Simulation summary

compound & space group & system & functional & remark & result & measured \\
\hline
Ca2PtAs2 & C2/m & - & DFT (r2SCAN) & - & colour parameter L* 69; redness (a*) -1; color parameter b* 2; C* value in CIELAB color space 2 & - \\
C12H11NO4 & P-1 & - & r2SCAN+rVV10 & - & mean Bader charge on carbon atoms 0.42 e; mean Bader charge on hydrogen atoms 0.08 e; mean Bader charge on oxygen atoms -1.14 e; mean Bader charge on nitrogen atoms -1.33 e & - \\
Fe2CoRh & P4/mmm & - & DFT (r2SCAN) & - & mean Bader charge on iron atoms 0.48 e; mean Bader charge on cobalt atoms -0.13 e; mean Bader charge on rhodium atoms -0.83 e & - \\
Ca5Pt3 & P63/mcm & - & DFT (r2SCAN) & - & Pt 5d electron count per atom (filled states) 9.5; band center ε_5d − EF of occupied Pt states -2.90 eV & - \\
V6NiGe & Pm-3 & - & DFT (r2SCAN) & - & unscreened Drude plasma energy 3.24 eV; lowest plasmon frequency 19.90 eV; plasmonic quality factor −ε1/ε2 at 633 nm 0.35; opaque-surface solar absorptance α_sol 33 %; visible light transmittance of a 10 nm film 15 %; interband ε2 averaged over 800–2500 nm 64 & - \\
C3H5N3O2 & Pna21 & - & r2SCAN+rVV10 shifted to the HSE06 gap & - & optical absorption edge at 1 μm⁻¹ (direct transitions only) 6.05 eV; calculated offset of the absorption onset above the band gap 0.21 eV; optical absorption edge at 10 μm⁻¹ (direct transitions only) 6.07 eV; 589 nm absorption coefficient due to k-conserving transitions 0.00 per μm; theoretical maximum power conversion efficiency of a 0.5 μm thick solar cell from direct absorption 0.0 % & - \\
Ta2V3Mn & R-3m & - & AM05 & doubtful: it includes the strain energy of another functional's geometry & ΔEf -0.24 eV/atom & - \\
Sc3AlO6 & Cmc21 & - & DFT (r2SCAN) & - & hole Fröhlich parameter αh 4.60; hole polaron binding energy 393 meV; average longitudinal optical (LO) phonon energy 80 meV & - \\
cubic cadmium selenide (110) covered by cubic cadmium sulfide (110) & - & - & r2SCAN+rVV10 with dielectric-dependent hybrid r2SCAN band edges & - & VBO (film relative to the substrate) -0.65 eV & - \\
ScCo2GeC & Cmcm & - & DFT (r2SCAN) & - & plasma frequency 3.10 eV; square root of the mean-square Fermi velocity 3.83 ×10⁵ m/s; product of electrical resistivity ρ and carrier mean free path λ 20.4 ×10⁻¹⁶ Ω m²; minimum plasma frequency 2.74 eV; Drude plasma energy (maximum over directions) 3.37 eV; ρ × λ (best axis) 17.7 ×10⁻¹⁶ Ω m² & - \\
Ni10SnGe & C2/m & - & PBEsol+SOC & - & electronic DOS in a window of about ±0.4 eV centered on the Fermi energy 1.324 states/eV per atom; largest on-site spin moment 0.193 μB; maximum on-site orbital magnetic moment (absolute value) 0.017 μB & - \\
CsMnUS4 & P21/m & - & r2SCAN+rVV10 & - & local magnetic moment on Mn 3.56 μB; local magnetic moment on U 1.87 μB & - \\
Pd3TeS3Se2 & Cm & - & DFT (PBEsol) & - & minimum optical phonon frequency ω_min at the Γ point (imaginary modes negative) 80.96 1/cm & - \\
SrO2 & Immm & +2% uniaxial strain along [100], other dimensions held & MACE-MPA-0+D3(BJ) (machine-learned potential) & - & energy difference ΔE with respect to the unstrained lattice 2.476 meV/atom; σ (uniaxial, tension positive) 2.499 GPa & - \\
KNaSmTaO5 & P4/nmm & - & DFT (r2SCAN) & - & EFG Vzz (K) 2.07 ×10²¹ V/m²; (Vxx − Vyy)/Vzz at the K site 0.00; magnitude of the K quadrupole coupling constant 3.02 MHz; highest K NQR frequency 1.51 MHz; EFG Vzz (Na) 0.72 ×10²¹ V/m²; (Vxx − Vyy)/Vzz at the Na site 0.00 & - \\
FePdAu & C2/m & - & DFT (r2SCAN) & - & D(EF) with spin-orbit interaction 0.46 per eV per atom & - \\
CaLa2Ir & R-3m & - & DFT (r2SCAN) & - & λ at the reflectance dip 440 nm; dip reflectance 29 % & - \\
K3GdTe2O9 & P63/mmc & - & DFT (r2SCAN) & - & energy above the hull (EAH) 0.0 meV/atom; atomization energy per atom 4.39 eV/atom; density 4.91 g/cm³; ΔHf (incl. SOC) -1.935 eV/atom & - \\
cubic NbIr3 (110)/cubic beryllium telluride (110) interface & - & - & r2SCAN+rVV10 & this method failed a lab check: work of separation & work of separation W_sep 2.65 J m⁻² & - \\
Mg5Te4Se & P3m1 & - & r2SCAN+rVV10 & - & ΔEf -1.10 eV/atom & - \\
BaCu2Zn & Pmmn & - & DFT (r2SCAN) & - & optical reflectivity R at 450 nm 55 %; optical reflectivity R at 550 nm 66 %; optical reflectivity R at 633 nm 67 %; optical reflectivity R at 650 nm 68 % & - \\
LaOBr & P4/nmm & - & hybrid DFT (HSE06) & - & V/N 23.0 Å³ per atom & volume 21.31 Å³/atom (diffraction) \\
Li2S & Pnma & - & DFT (r2SCAN) & - & Li rms displacement from equilibrium along a, ⟨u_a²⟩^(1/2), at 298 K 0.142 Å; RMS atomic displacement (Li, b axis, 298 K) 0.151 Å; u_rms,∥c(Li, 298 K) 0.139 Å; S rms displacement from equilibrium along a, ⟨u_a²⟩^(1/2), at 298 K 0.098 Å; RMS atomic displacement (S, b axis, 298 K) 0.105 Å; u_rms,∥c(S, 298 K) 0.101 Å & - \\
Y4MnS7 & Cm & - & r2SCAN+rVV10 & - & highest magnetic moment on any atom 4.32 μB; magnetic polarization J 0.00 T; min(E_non-FM) − EFM -9 meV per magnetic atom & - \\